Calculated properties

Calculations on rhombohedral ZnBeS2 (R3m) with r2SCAN meta-GGA yield a conduction-band effective mass of 0.41 m_0. Calculations on tetragonal Sc2V2Ge2C (I4/mmm) with r2SCAN meta-GGA yield a magnetization M of 0.00 Bohr magnetons per atom. Calculations on free carriers (electrons) in orthorhombic YBiO3 (Pnma) with r²SCAN + spin-orbit coupling yield a maximum S²σ/τ at 300 K of 18 ×10¹⁰ W/(m K² s), a maximum S²σ/τ at 600 K of 32 ×10¹⁰ W/(m K² s) and a maximum S²σ/τ at 900 K of 37 ×10¹⁰ W/(m K² s). With HSE12s, we obtain for monoclinic Fe5Ni6Sn (C2/m) a density of states N(E) averaged over approximately EF ± 0.4 eV of 0.281 states/eV per atom, a spin polarisation in the vicinity of the Fermi level of -22.81 % and a maximum atom-resolved spin moment of 3.534 Bohr magnetons. With r²SCAN+rVV10, we obtain for orthorhombic Cs4KH3F2 (Immm) a calculated electronic band gap of 3.15 eV. Calculations on rhombohedral Sc4Pt2AuZn (R-3m) with r2SCAN meta-GGA yield a reflectance at 450 nm of 24 %, a reflectance at 550 nm of 38 %, a reflectance at 633 nm of 53 % and a reflectance at 650 nm of 55 %. With r2SCAN meta-GGA, we obtain for YSn2 (Cmcm) a magnetization M of 0.00 Bohr magnetons per atom. Calculations on orthorhombic Na3AuO2 (Ibam) with HSE06 hybrid DFT yield a calculated direct gap Eg^dir of 2.59 eV, a calculated Eg (with SOC) of 2.34 eV and a calculated min. direct gap (incl. SOC) of 2.48 eV. Calculations on a film, in (10-10) orientation, of Mg2Ir3Sb (slab thickness of about 8 Å, surface indexed in the ordered cell) with HSEsol yield a calculated electronic band gap of 0.00 eV. Calculations on rock salt HfN with HSE06 hybrid DFT yield a volume of 11.6 Å3/atom. In the lab, HfN (Fm-3m) shows a volume of 11.53 Å³/atom (diffraction). With r2SCAN meta-GGA, we obtain for orthorhombic LaPd2Au (Pmma) a n(Au 5d) per atom summed over filled states of 9.6 and a normalized first moment of the occupied Au 5d projected density of states about EF of -4.52 eV. Calculations on BaSrPtGa (R3m) with r²SCAN+rVV10 yield a magnetization M of 0.04 Bohr magnetons per atom. Calculations on hexagonal TbAgPb (P6_3mc) with r²SCAN + spin-orbit coupling (remark: The undoped crystal's own electrons and holes change the coefficient by 10 μV/K or more up to 10²⁰ per cm³ at 300 K, up to 10²⁰ at 600 K and up to 10²¹ at 900 K, and the second set's often at heavier doping and lower temperature too. Those values, of which some even have their sign reversed, hang on the overlap, and on giving electrons and holes the same relaxation time. r2SCAN can close a real gap. In the DFT code and without spin-orbit coupling, HSE06 gives these bands no gap) yield an undoped thermopower S at 300 K with relaxation time inversely proportional to the DOS of 6 uV/K, an undoped thermopower S at 600 K with relaxation time inversely proportional to the DOS of 16 uV/K and an undoped thermopower S at 900 K with relaxation time inversely proportional to the DOS of 19 uV/K. With HSE06 hybrid DFT, we obtain for the (10-14) surface plane of rhombohedral MgSn(BO3)2 (R-3) (top layer 2 O, then MgSnB2O2, from the bulk band edges) a conduction band minimum below the vacuum level of 3.21 eV. With r2SCAN meta-GGA, we obtain for tetragonal Hf3ZrCN2 (I4mm) (keeping the Hf3NbCN2 lattice) an average nearest-neighbor distance ⟨dNN⟩ of 2.225 Å and an avg. NN distance at the Zr site (5 neighbors) of 2.248 Å. Calculations on Ba3GeO (Pnma) with r²SCAN+rVV10 and r²SCAN yield a Fröhlich α (electrons) of 0.699, an Eb (electron polaron) of 15 meV, a polaronic electron mass of 0.43 m_0, a hole Fröhlich coupling constant of 0.968, a hole polaron binding energy of 21 meV and a mean energy of the longitudinal polar phonons of 21 meV.